crystal; space group; method; density at room temperature [g cm⁻³]; static bulk modulus [GPa]; bulk modulus B at 0 K [GPa]; bulk modulus B at room temperature [GPa]; isobaric heat capacity at room temperature [J/(mol K)]; mass-specific heat capacity at room temperature [J g⁻¹ K⁻¹]; observed
Ba2CuO3; Immm; r2SCAN meta-GGA; 6.19; 91; 89; 86; 135.6; 0.351; -
AgGaSeS; #24; r2SCAN meta-GGA; 5.15; 61; 60; 59; 93.6; 0.324; -
layered lithium niobite (LiNbO2); -; r2SCAN meta-GGA; 5.66; 158; 151; 148; 76.0; 0.577; -
zirconium tetrafluoride (ZrF4); #14; r2SCAN meta-GGA; 4.57; 97; 97; 97; 103.5; 0.619; "ZrF4 (C2/c): density = 4.6 g/cm³ (289 K); ZrF4 (monoclinic, C2/c): heat capacity = 103.7 J/(mol K) (298 K)"
ordered PbZr0.25Ti0.75O3; #107; r2SCAN meta-GGA; 7.75; 50; 52; 52; 102.0; 0.325; -
silica (SiO2); #20; r2SCAN meta-GGA; 2.22; 19; 19; 19; 44.4; 0.741; "density = 2.26 g/cm³ (α-tridymite); SiO2 (P42/mnm): bulk modulus = 316.1 GPa (single crystal, Hill average of measured single-crystal constants); SiO2 (amorphous): heat capacity = 44.4 J/(mol K)"
GaF3; R-3c; r2SCAN meta-GGA; 4.46; 37; 34; 32; 82.0; 0.647; density = 4.47 g/cm³ (rhombohedral), bulk modulus = 28 GPa (powder, angle-dispersive X-ray diffraction up to 10 GPa), heat capacity = 88.8 J/(mol K)
BaZn2Si2; I4/mmm; r2SCAN meta-GGA; 5.19; 67; 66; 63; 120.0; 0.370; -
mackinawite (iron(II) sulfide) (FeS); #129; r2SCAN+rVV10; 3.92; 26; 25; 24; 44.6; 0.508; "density = 4.3 g/cm³ (mackinawite, natural mineral, minor Ni, calculated from X-ray cell); FeS (P-62c): bulk modulus = 73 GPa (300 K, compression data); FeS (troilite, P-62c): heat capacity = 50.54 J/(mol K) (298 K)"
ordered Hf0.5Ti0.5O2; #2; r2SCAN meta-GGA; 7.34; 170; 166; 165; 55.8; 0.385; "Hf0.5Ti0.5O2 (Pbcn): density = 7.21 g/cm³; Hf0.5Ti0.5O2 (columbite-type (alpha-PbO2), disordered cations, Pbcn): bulk modulus = 147 GPa (ceramic, 300 K, high-pressure x-ray diffraction)"
alpha-AlF3; R-3c; r2SCAN meta-GGA; 3.17; 38; 36; 35; 75.2; 0.895; density = 3.197 g/cm³ (293 K), bulk modulus = 53.06 GPa (powder, 295 K, diamond-anvil X-ray diffraction), heat capacity = 75.122 J/(mol K) (298.15 K)
Ca2Cu3O5; Cmmm; r2SCAN meta-GGA; 4.88; 112; 108; 105; 211; 0.601; -
sillenite-type Bi12TiO20; -; r2SCAN meta-GGA; 8.80; 62; 60; 57; 710; 0.246; density = 9.1 g/cm³ (sillenite, single crystal, pycnometry)
calcite-type cobalt carbonate (CoCO3); -; r2SCAN+U; 4.15; 128; 123; 121; 78.0; 0.656; density = 4.1 g/cm³ (spherocobaltite), bulk modulus = 125 GPa (calcite structure, powder, 300 K, high-pressure energy-dispersive XRD), heat capacity = 80.1 J/(mol K) (298 K)
Ba2SrTeO6; #148; r2SCAN meta-GGA; 6.04; 109; 106; 104; 206; 0.352; -
SrAu3In3; #59; r2SCAN meta-GGA; 10.17; 72; 71; 66; 179.2; 0.175; -
Ba4Al5; P63/mmc; r2SCAN meta-GGA; 3.87; 29; 29; 27; 220.5; 0.322; density = 3.88 g/cm³ (single crystal, measured density)